Tables give the ionization energy of La as 5.58 eV. For Ce, the ionization energy is 5.54 eV. The element Pr has an ionization energy of 5.47 eV. Nd's ionization energy is 5.53 eV. Pm has an ionization energy of 5.58 eV. The ionization energy of Sm is 5.64 eV. The element Eu has an ionization energy of 5.67 eV. Gd's ionization energy is 6.15 eV. Tb has an ionization energy of 5.86 eV. The ionization energy of the Dy atom is 5.94 eV.